{"compound": "Pb2FeNbO6", "space_group": "Fm-3m", "system": "+1.6% uniaxial strain along [110]", "method": "r2SCAN", "remark": "not the ground state", "atomic volume [A^3/atom]": 12.9}
{"compound": "Mg₃ZnO₄", "space_group": "P3m1, No. 156", "system": "under uniaxial strain of -2% in the [0001] direction", "method": "PBEsol", "atomic volume [A^3/atom]": 11.8}
{"compound": "CuCoRhS4", "space_group": "P4122", "method": "r2SCAN", "atomic volume [A^3/atom]": 15.9}
{"compound": "C", "space_group": "Fd3̄m, No. 227", "system": "under uniaxial strain of -1.2% in the [111] direction", "method": "PET-OMat-S (machine-learned potential)", "atomic volume [A^3/atom]": 5.6, "observed": "unstrained C (Fd-3m): volume 5.67 Å³/atom (293 K, diffraction)"}
{"compound": "AgAlF₆", "space_group": "R3̄, No. 148", "method": "PBEsol", "atomic volume [A^3/atom]": 12.1}
{"compound": "InSnSb", "space_group": "P63mc", "system": "-2.4% uniaxial strain along [0001]", "method": "r2SCAN", "atomic volume [A^3/atom]": 29.7}
{"compound": "YCo₂Si", "space_group": "Cmcm, No. 63", "method": "r2SCAN", "atomic volume [A^3/atom]": 15.4}
{"compound": "HfTi3C4", "space_group": "R-3m", "method": "r2SCAN", "atomic volume [A^3/atom]": 10.7}
{"compound": "Cs₂CaCdBr₆", "space_group": "Fm3̄m, No. 225", "method": "PBEsol", "atomic volume [A^3/atom]": 34.4}
{"compound": "WMo₂Se₆", "space_group": "P6̄m2, No. 187", "system": "(0001) in-plane biaxial strain of -1.5%", "method": "HSE06+D3", "atomic volume [A^3/atom]": 20.3}
{"compound": "AgAlSiTe₄", "space_group": "I4̄, No. 82", "method": "r2SCAN", "atomic volume [A^3/atom]": 31.1}
{"compound": "Ni₅PdCu₂", "space_group": "I4/mmm, No. 139", "method": "HSE12s", "remark": "doubtful", "atomic volume [A^3/atom]": 12.8}
{"compound": "LuFe₂O₄", "space_group": "R3̄m, No. 166", "method": "r2SCAN", "atomic volume [A^3/atom]": 12.2, "observed": "volume 12.34 Å³/atom (diffraction)"}
{"compound": "Bi4Te5Se", "space_group": "C2/m", "method": "r2SCAN+rVV10", "atomic volume [A^3/atom]": 35.0}
{"compound": "SrCr₃Si", "space_group": "Pmmn, No. 59", "method": "r2SCAN", "atomic volume [A^3/atom]": 18.8}
{"compound": "Pd₄Pt₂Zn", "space_group": "C2/m, No. 12", "method": "r2SCAN", "atomic volume [A^3/atom]": 14.8}
{"compound": "YPtBi", "space_group": "F-43m", "method": "r2SCAN+rVV10", "atomic volume [A^3/atom]": 24.8}
{"compound": "CaCl2-type CaBr2", "space_group": "Pnnm", "method": "r2SCAN+rVV10", "atomic volume [A^3/atom]": 32.1, "observed": "volume 32.74 Å³/atom (diffraction)"}
{"compound": "ZnGeN₂", "space_group": "P6₃/mmc, No. 194", "method": "N12", "remark": "doubtful: the cell isn't fully relaxed", "atomic volume [A^3/atom]": 13.2, "observed": "ZnGeN2 (Pna21): volume 11.40 Å³/atom (diffraction)"}
{"compound": "BaLaAuTe₃", "space_group": "Cmcm, No. 63", "method": "r2SCAN+rVV10", "atomic volume [A^3/atom]": 33.6}
{"compound": "C₉H₁₁O₂N₃S", "space_group": "Cc, No. 9", "method": "r2SCAN+D4", "atomic volume [A^3/atom]": 9.3}
{"compound": "SnTaNbO6", "space_group": "Cm", "system": "-1% biaxial strain in the (001) plane", "method": "PBEsol", "atomic volume [A^3/atom]": 14.3}
{"compound": "Ba₂SrWO₆", "space_group": "C2/m, No. 12", "method": "PBEsol", "atomic volume [A^3/atom]": 15.5}
{"compound": "Mg₃(BO₃)₂", "space_group": "R3̄c, No. 167", "method": "r2SCAN", "atomic volume [A^3/atom]": 9.2, "observed": "Mg3(BO3)2 (Pnnm): volume 9.29 Å³/atom (diffraction)"}